r2SCAN predicts that MgTeO4 (Pnc2) has a bulk over shear modulus of 1.58, a longitudinal sound speed of 7.09 km/s, a transverse sound speed of 4.16 km/s, a mean sound speed of 4.61 km/s, a Debye temperature of 618 K and a minimum lattice thermal conductivity of 1.7 W/(m K).
r2SCAN predicts that Li₂SrCeF₈ (I-4, No. 82) has a bulk over shear modulus of 2.74, a longitudinal sound speed of 4.96 km/s, a transverse sound speed of 2.46 km/s, a mean sound speed of 2.76 km/s, a Debye temperature of 349 K and a minimum lattice thermal conductivity of 0.99 W/(m K).
r2SCAN predicts that AgMgGaF6 (P-31c) has a bulk over shear modulus of 3.01, a longitudinal sound speed of 4.35 km/s, a transverse sound speed of 2.08 km/s, a mean sound speed of 2.34 km/s, a Debye temperature of 294 K and a minimum lattice thermal conductivity of 0.84 W/(m K).
r2SCAN predicts that HfRuGe (P-62m, No. 189) (remark: metallic, and in good metals electrons carry most of the heat) has a bulk over shear modulus of 2.00, a longitudinal sound speed of 5.30 km/s, a transverse sound speed of 2.90 km/s, a mean sound speed of 3.24 km/s, a Debye temperature of 381 K and a minimum lattice thermal conductivity of 0.97 W/(m K).
r²SCAN+U predicts that Ba₂GdMoO₆ (C2/m, No. 12) has a bulk over shear modulus of 2.16, a longitudinal sound speed of 5.75 km/s, a transverse sound speed of 3.08 km/s, a mean sound speed of 3.44 km/s, a Debye temperature of 414 K and a minimum lattice thermal conductivity of 1.1 W/(m K).
r²SCAN+rVV10 predicts that C₁₅H₉ClO (P2₁, No. 4) has a bulk over shear modulus of 2.61, a longitudinal sound speed of 3.58 km/s, a transverse sound speed of 1.81 km/s, a mean sound speed of 2.02 km/s, a Debye temperature of 279 K and a minimum lattice thermal conductivity of 0.86 W/(m K).
r2SCAN predicts that Ba₁₂Cu₆Al (Im-3, No. 204) (remark: metallic, and in good metals electrons carry most of the heat) has a bulk over shear modulus of 1.50, a longitudinal sound speed of 2.40 km/s, a transverse sound speed of 1.42 km/s, a mean sound speed of 1.58 km/s, a Debye temperature of 138 K and a minimum lattice thermal conductivity of 0.25 W/(m K).
r2SCAN predicts that Ca2Rh2Al3 (C2/m) (remark: metallic, and in good metals electrons carry most of the heat) has a bulk over shear modulus of 1.90, a longitudinal sound speed of 5.41 km/s, a transverse sound speed of 3.01 km/s, a mean sound speed of 3.35 km/s, a Debye temperature of 368 K and a minimum lattice thermal conductivity of 0.87 W/(m K).
r2SCAN gives La₅Mg (P4/mmm, No. 123) (remark: metallic, and in good metals electrons carry most of the heat) a bulk over shear modulus of 1.47, a longitudinal sound speed of 2.90 km/s, a transverse sound speed of 1.73 km/s, a mean sound speed of 1.92 km/s, a Debye temperature of 172 K and a minimum lattice thermal conductivity of 0.32 W/(m K).
r2SCAN gives Ca₃Y₅Se₈ (R-3m, No. 166) (remark: metallic, and in good metals electrons carry most of the heat) a bulk over shear modulus of 1.63, a longitudinal sound speed of 5.04 km/s, a transverse sound speed of 2.93 km/s, a mean sound speed of 3.25 km/s, a Debye temperature of 333 K and a minimum lattice thermal conductivity of 0.72 W/(m K).
r2SCAN predicts that HoAs (Fm-3m) (remark: metallic, and in good metals electrons carry most of the heat) has a bulk over shear modulus of 1.40, a longitudinal sound speed of 4.48 km/s, a transverse sound speed of 2.71 km/s, a mean sound speed of 2.99 km/s, a Debye temperature of 309 K and a minimum lattice thermal conductivity of 0.66 W/(m K).
r²SCAN+rVV10 gives Ca₂RhSi (R3m, No. 160) (remark: metallic, and in good metals electrons carry most of the heat) a bulk over shear modulus of 2.99, a longitudinal sound speed of 4.06 km/s, a transverse sound speed of 1.95 km/s, a mean sound speed of 2.20 km/s, a Debye temperature of 217 K and a minimum lattice thermal conductivity of 0.49 W/(m K).
r2SCAN gives CaSc₅In₃ (P6₃/mcm, No. 193) (remark: metallic, and in good metals electrons carry most of the heat) a bulk over shear modulus of 1.49, a longitudinal sound speed of 5.03 km/s, a transverse sound speed of 3.00 km/s, a mean sound speed of 3.32 km/s, a Debye temperature of 342 K and a minimum lattice thermal conductivity of 0.74 W/(m K).
r2SCAN predicts that MoGa (P4/nmm, No. 129) (remark: metallic, and in good metals electrons carry most of the heat) has a bulk over shear modulus of 1.88, a longitudinal sound speed of 5.88 km/s, a transverse sound speed of 3.28 km/s, a mean sound speed of 3.65 km/s, a Debye temperature of 438 K and a minimum lattice thermal conductivity of 1.1 W/(m K).
r2SCAN gives LuVO₄ (P4/nbm, No. 125) a bulk over shear modulus of 2.80, a longitudinal sound speed of 5.81 km/s, a transverse sound speed of 2.86 km/s, a mean sound speed of 3.21 km/s, a Debye temperature of 427 K and a minimum lattice thermal conductivity of 1.3 W/(m K).
r2SCAN predicts that Sr₂Rh₃ (Cmce, No. 64) (remark: metallic, and in good metals electrons carry most of the heat) has a bulk over shear modulus of 2.76, a longitudinal sound speed of 3.99 km/s, a transverse sound speed of 1.97 km/s, a mean sound speed of 2.22 km/s, a Debye temperature of 234 K and a minimum lattice thermal conductivity of 0.56 W/(m K).
r2SCAN gives CrFe₄Co (P4/mmm, No. 123) (remark: metallic, and in good metals electrons carry most of the heat) a bulk over shear modulus of 1.86, a longitudinal sound speed of 6.12 km/s, a transverse sound speed of 3.43 km/s, a mean sound speed of 3.81 km/s, a Debye temperature of 501 K and a minimum lattice thermal conductivity of 1.4 W/(m K).
r2SCAN gives Sr₂Ru₂Si₂C (C2/m, No. 12) (remark: metallic, and in good metals electrons carry most of the heat) a bulk over shear modulus of 1.54, a longitudinal sound speed of 4.99 km/s, a transverse sound speed of 2.94 km/s, a mean sound speed of 3.26 km/s, a Debye temperature of 358 K and a minimum lattice thermal conductivity of 0.82 W/(m K).
r2SCAN gives CaMnCoAs2 (Cm) (remark: metallic, and in good metals electrons carry most of the heat) a bulk over shear modulus of 2.26, a longitudinal sound speed of 4.21 km/s, a transverse sound speed of 2.22 km/s, a mean sound speed of 2.49 km/s, a Debye temperature of 272 K and a minimum lattice thermal conductivity of 0.65 W/(m K).
r2SCAN predicts that SrGe₂O₅ (Cmce, No. 64) has a bulk over shear modulus of 1.86, a longitudinal sound speed of 6.11 km/s, a transverse sound speed of 3.42 km/s, a mean sound speed of 3.81 km/s, a Debye temperature of 503 K and a minimum lattice thermal conductivity of 1.4 W/(m K).
r2SCAN gives YBi₂O₄Br (P4/mmm, No. 123) a bulk over shear modulus of 1.79, a longitudinal sound speed of 4.10 km/s, a transverse sound speed of 2.32 km/s, a mean sound speed of 2.58 km/s, a Debye temperature of 296 K and a minimum lattice thermal conductivity of 0.72 W/(m K).
r2SCAN gives Mg₃Au₅ (P4/mmm, No. 123) (remark: metallic, and in good metals electrons carry most of the heat) a bulk over shear modulus of 4.01, a longitudinal sound speed of 3.32 km/s, a transverse sound speed of 1.44 km/s, a mean sound speed of 1.62 km/s, a Debye temperature of 186 K and a minimum lattice thermal conductivity of 0.51 W/(m K).
r2SCAN gives CuPtPS₂ (Cmc2₁, No. 36) a bulk over shear modulus of 2.30, a longitudinal sound speed of 5.37 km/s, a transverse sound speed of 2.82 km/s, a mean sound speed of 3.15 km/s, a Debye temperature of 368 K and a minimum lattice thermal conductivity of 0.94 W/(m K).
r2SCAN gives Fe₁₂As₅ (R32, No. 155) (remark: metallic, and in good metals electrons carry most of the heat) a bulk over shear modulus of 2.72, a longitudinal sound speed of 4.83 km/s, a transverse sound speed of 2.40 km/s, a mean sound speed of 2.69 km/s, a Debye temperature of 341 K and a minimum lattice thermal conductivity of 0.97 W/(m K).
r2SCAN predicts that ordered Sc₂Mg₀.₅Zn₀.₅Al (R-3m, No. 166) (remark: metallic, and in good metals electrons carry most of the heat) has a bulk over shear modulus of 1.49, a longitudinal sound speed of 6.45 km/s, a transverse sound speed of 3.84 km/s, a mean sound speed of 4.25 km/s, a Debye temperature of 467 K and a minimum lattice thermal conductivity of 1.1 W/(m K).
r2SCAN gives La2AgIn3 (P3m1) (remark: metallic, and in good metals electrons carry most of the heat) a bulk over shear modulus of 1.64, a longitudinal sound speed of 3.81 km/s, a transverse sound speed of 2.21 km/s, a mean sound speed of 2.45 km/s, a Debye temperature of 241 K and a minimum lattice thermal conductivity of 0.50 W/(m K).
r2SCAN gives NiPt (P1) (remark: metallic, and in good metals electrons carry most of the heat) a bulk over shear modulus of 2.65, a longitudinal sound speed of 4.56 km/s, a transverse sound speed of 2.29 km/s, a Debye temperature of 322 K and a minimum lattice thermal conductivity of 0.91 W/(m K).
r2SCAN gives Sr₂InRuO₆ (P2₁/c, No. 14) a bulk over shear modulus of 2.26, a longitudinal sound speed of 6.40 km/s, a transverse sound speed of 3.38 km/s, a mean sound speed of 3.77 km/s, a Debye temperature of 478 K and a minimum lattice thermal conductivity of 1.3 W/(m K).
r²SCAN+U+rVV10 gives Sr₂CoO₂Br₂ (I4/mmm, No. 139) a bulk over shear modulus of 1.48, a longitudinal sound speed of 4.33 km/s, a transverse sound speed of 2.58 km/s, a mean sound speed of 2.86 km/s, a Debye temperature of 317 K and a minimum lattice thermal conductivity of 0.73 W/(m K).
r2SCAN gives Y4HfRh5 (P4/mmm) (remark: metallic, and in good metals electrons carry most of the heat) a bulk over shear modulus of 3.51, a longitudinal sound speed of 4.44 km/s, a transverse sound speed of 2.01 km/s, a mean sound speed of 2.27 km/s, a Debye temperature of 252 K and a minimum lattice thermal conductivity of 0.65 W/(m K).
r2SCAN gives TlNi2Se2 (I4/mmm) (remark: metallic, and in good metals electrons carry most of the heat) a bulk over shear modulus of 2.32, a longitudinal sound speed of 3.08 km/s, a transverse sound speed of 1.61 km/s, a mean sound speed of 1.80 km/s, a Debye temperature of 197 K and a minimum lattice thermal conductivity of 0.47 W/(m K). In experiments on it, the Debye temperature is 175 K (single crystal, calorimetric, T^3 term of normal-state heat capacity below 4 K).
r2SCAN gives Sc₅S₆ (C2/m, No. 12) (remark: metallic, and in good metals electrons carry most of the heat) a bulk over shear modulus of 1.45, a longitudinal sound speed of 7.09 km/s, a transverse sound speed of 4.25 km/s, a mean sound speed of 4.70 km/s, a Debye temperature of 524 K and a minimum lattice thermal conductivity of 1.2 W/(m K).